First-principles data

Compound  Symmetry  Method  Remark  Result  measured
amorphous Al54Mg24Si17B5 oxide  -  r²SCAN+rVV10  a learned potential made the glass  vibrational entropy at 300 K 1.66 k_B per atom; E_ZPE 92.5 meV atom⁻¹  -
Zr3GeN  Cmcm  r²SCAN, harmonic, at constant volume  -  isochoric heat capacity at 298 K from r2SCAN harmonic lattice dynamics 110.0 J/(mol K)  -
ordered Sc0.6In0.4N  I4/mmm  DFT-PBEsol  -  wavenumber of the lowest-lying optical phonon at the Brillouin zone centre (negative if imaginary) 94.27 cm^-1; linear CTE α_avg (300 K) 9.199 ppm/°C; overall Grueneisen parameter (T = 300 K) 1.924; constant-pressure heat capacity (Cp) at 300 K 40.78 J/(mol K); entropy S at T = 298.15 K 40.38 J/(mol K)  -
Sc2Ni2Sn  P4/mbm  DFT-r2SCAN  -  molar heat capacity at constant volume at 50 K 36.0 J/(mol K); molar heat capacity at constant volume at 100 K 82.5 J/(mol K); molar heat capacity at constant volume at 200 K 111.5 J/(mol K); molar heat capacity at constant volume at 298 K 118.5 J/(mol K); molar heat capacity at constant volume at 600 K 123.0 J/(mol K); molar heat capacity at constant volume at 1000 K 124.0 J/(mol K)  -
ZrFe4Ge6  I-42m  DFT-r2SCAN  -  E_hull 160 meV atom⁻¹; cohesive energy of the solid 4.39 eV atom⁻¹; density of states at the Fermi level 0.06 per eV per atom; unrenormalized Sommerfeld coefficient γ0 1.5 mJ/(mol K²); calculated density 7.66 g/cm^3  -
Mo3PdN  Pm-3m  DFT-r2SCAN  -  E_hull 113 meV atom⁻¹; cohesive energy of the solid 5.29 eV atom⁻¹; density of states at the Fermi level 0.72 per eV per atom; unrenormalized Sommerfeld coefficient γ0 8.50 mJ/(mol K²); calculated density 9.97 g/cm^3  -
LiErS2  R-3m  harmonic phonons in HSE06 (as a correction to r²SCAN's)  -  S_vib (298 K, HSE06) 122.8 J/(mol K); HSE06 harmonic constant-volume heat capacity CV at 298 K 92.4 J/(mol K); first phononic band gap edge ratio ω_top/ω_bottom from HSE06 (1 when there is no gap) 1; HSE06 highest zone-center phonon frequency without the non-analytical correction 292 cm^-1; largest imaginary phonon frequency (HSE06, given as negative, 0 if none) 0 cm^-1; lowest ω_opt(Γ) from HSE06 (< 0 if imaginary) 139 cm^-1  -
Ba3PtZn3  C2/m  DFT-r2SCAN  -  E_hull 46 meV atom⁻¹; cohesive energy of the solid 2.72 eV atom⁻¹; density of states at the Fermi level 0.59 per eV per atom; unrenormalized Sommerfeld coefficient γ0 9.66 mJ/(mol K²); calculated density 6.24 g/cm^3; DFT+SOC formation energy -0.395 eV atom⁻¹  -
ScPd9Zn2  P4/mmm  DFT-r2SCAN  -  E_hull 46 meV atom⁻¹; cohesive energy of the solid 4.15 eV atom⁻¹; density of states at the Fermi level 0.96 per eV per atom; unrenormalized Sommerfeld coefficient γ0 27.0 mJ/(mol K²); calculated density 10.5 g/cm^3  -
MnV3S8  P6_3mc  DFT-r2SCAN  -  S_vib(50 K) 18 J/(mol K); S_vib(100 K) 78 J/(mol K); S_vib(200 K) 208 J/(mol K); S_vib(298 K) 308 J/(mol K); S_vib(600 K) 505 J/(mol K); S_vib(1000 K) 655 J/(mol K)  -
Pt5AlSi  P4/mmm  DFT-r2SCAN  -  E_hull 11 meV atom⁻¹; cohesive energy of the solid 5.98 eV atom⁻¹; density of states at the Fermi level 0.43 per eV per atom; unrenormalized Sommerfeld coefficient γ0 7.07 mJ/(mol K²); calculated density 16.23 g/cm^3; DFT+SOC formation energy -0.709 eV atom⁻¹  -
Hf3Ir2Ga3  P-62m  DFT-r2SCAN  -  E_hull 108 meV atom⁻¹; cohesive energy of the solid 5.97 eV atom⁻¹; density of states at the Fermi level 0.34 per eV per atom; unrenormalized Sommerfeld coefficient γ0 6.48 mJ/(mol K²); calculated density 13.12 g/cm^3; DFT+SOC formation energy -0.736 eV atom⁻¹  -
Zn2In2Ga3  C2/m  DFT-r2SCAN  -  E_hull 98 meV atom⁻¹; cohesive energy of the solid 2.23 eV atom⁻¹; density of states at the Fermi level 0.34 per eV per atom; unrenormalized Sommerfeld coefficient γ0 5.67 mJ/(mol K²); calculated density 6.94 g/cm^3  -
Ta3Cr2  I4/mmm  PBEsol+DMFT  -  electronic heat capacity coefficient 16.525 mJ/(mol K²)  -
Ni3Sn2Sb  Cmcm  PBEsol+DMFT  -  electronic heat capacity coefficient 7.188 mJ/(mol K²)  -
SrMg2Cu2Ge2  R-3m  DFT-r2SCAN  -  E_hull 16 meV atom⁻¹; cohesive energy of the solid 3.35 eV atom⁻¹; density of states at the Fermi level 0.22 per eV per atom; unrenormalized Sommerfeld coefficient γ0 3.64 mJ/(mol K²); calculated density 4.95 g/cm^3  -
Y2FeIrGa4  Amm2  PBEsol+DMFT  not the ground state  electronic heat capacity coefficient 60.592 mJ/(mol K²)  -
RuRh2IrGa4  R-3m  DFT-r2SCAN  -  E_hull 3 meV atom⁻¹; cohesive energy of the solid 5.06 eV atom⁻¹; density of states at the Fermi level 0.18 per eV per atom; unrenormalized Sommerfeld coefficient γ0 3.44 mJ/(mol K²); calculated density 11.92 g/cm^3; DFT+SOC formation energy -0.594 eV atom⁻¹  -
VSn2S2Se4  C2/m  PBEsol+DMFT  -  electronic heat capacity coefficient 37.449 mJ/(mol K²)  -
Ba2Cu2IrO6  R-3m  DFT-r2SCAN  -  E_hull 68 meV atom⁻¹; cohesive energy of the solid 4.87 eV atom⁻¹; density of states at the Fermi level 0.27 per eV per atom; unrenormalized Sommerfeld coefficient γ0 7.0 mJ/(mol K²); calculated density 7.34 g/cm^3; DFT+SOC formation energy -1.609 eV atom⁻¹  -
CoRh2Pt  P4/mmm  DFT-r2SCAN  -  E_hull 5 meV atom⁻¹; cohesive energy of the solid 5.39 eV atom⁻¹; density of states at the Fermi level 0.81 per eV per atom; unrenormalized Sommerfeld coefficient γ0 7.64 mJ/(mol K²); calculated density 13.96 g/cm^3; DFT+SOC formation energy -0.062 eV atom⁻¹  -
SrNiSn  P4/nmm  DFT-r2SCAN  -  E_hull 90 meV atom⁻¹; cohesive energy of the solid 3.68 eV atom⁻¹; density of states at the Fermi level 0.83 per eV per atom; unrenormalized Sommerfeld coefficient γ0 5.88 mJ/(mol K²); calculated density 5.85 g/cm^3; DFT+SOC formation energy -0.441 eV atom⁻¹  -
FeSn  Cmmm  PBEsol+DMFT  -  electronic heat capacity coefficient 64.96 mJ/(mol K²)  -
LaPdSn  Pnma  DFT-r2SCAN  -  E_hull 14 meV atom⁻¹; cohesive energy of the solid 4.74 eV atom⁻¹; density of states at the Fermi level 0.80 per eV per atom; unrenormalized Sommerfeld coefficient γ0 5.64 mJ/(mol K²); calculated density 8.20 g/cm^3; DFT+SOC formation energy -0.972 eV atom⁻¹  -
Mg3BN3  P4/mmm  DFT-r2SCAN  -  volume V at T = 300 K 10.84 Å³ per atom; density at 300 K 2.75 g/cm^3; static-lattice bulk modulus 124 GPa; bulk modulus K at T = 0 K 120 GPa; bulk modulus K at T = 300 K 117 GPa; isobaric heat capacity at 300 K 124.6 J/(mol K)  Mg3BN3 (P63/mmc): volume 12.46 Å³/atom (diffraction); Mg3BN3 (hexagonal, Mg3BN3(I), low-pressure phase, P63/mmc): density 2.39 g/cm³
Zr5Ga2Si  I4/mcm  DFT-r2SCAN  -  E_hull 77 meV atom⁻¹; cohesive energy of the solid 5.47 eV atom⁻¹; density of states at the Fermi level 0.75 per eV per atom; unrenormalized Sommerfeld coefficient γ0 14.08 mJ/(mol K²); calculated density 6.47 g/cm^3  -
tetragonal pentamolybdenum trisilicide (Mo5Si3)  -  DFT-r2SCAN  -  E_hull 0.0 meV atom⁻¹; cohesive energy of the solid 5.67 eV atom⁻¹; density of states at the Fermi level 0.50 per eV per atom; unrenormalized Sommerfeld coefficient γ0 9.36 mJ/(mol K²); calculated density 8.24 g/cm^3  density 8.24 g/cm³ (tetragonal)
Hf2Ir2CoNiAl2  P-4m2  PBEsol+DMFT  -  electronic heat capacity coefficient 21.280 mJ/(mol K²)  -
TiCoNi2Al2  Cmmm  PBEsol+DMFT  -  electronic heat capacity coefficient 8.250 mJ/(mol K²)  -
SnBF4  P2_1/c  DFT-r2SCAN  -  E_hull 78 meV atom⁻¹; cohesive energy of the solid 4.72 eV atom⁻¹; density of states at the Fermi level 0.01 per eV per atom; unrenormalized Sommerfeld coefficient γ0 0.12 mJ/(mol K²); calculated density 4.28 g/cm^3; DFT+SOC formation energy -2.558 eV atom⁻¹  -
orthorhombic SiP2  Pbam  r²SCAN+rVV10  -  S_vib(50 K) 3.9 J/(mol K); S_vib(100 K) 14.7 J/(mol K); S_vib(200 K) 40.2 J/(mol K); S_vib(298 K) 62.1 J/(mol K); S_vib(600 K) 108.9 J/(mol K); S_vib(1000 K) 145.8 J/(mol K)  -
PtPd  I41/amd  PBEsol+DMFT  -  electronic heat capacity coefficient 10.678 mJ/(mol K²)  -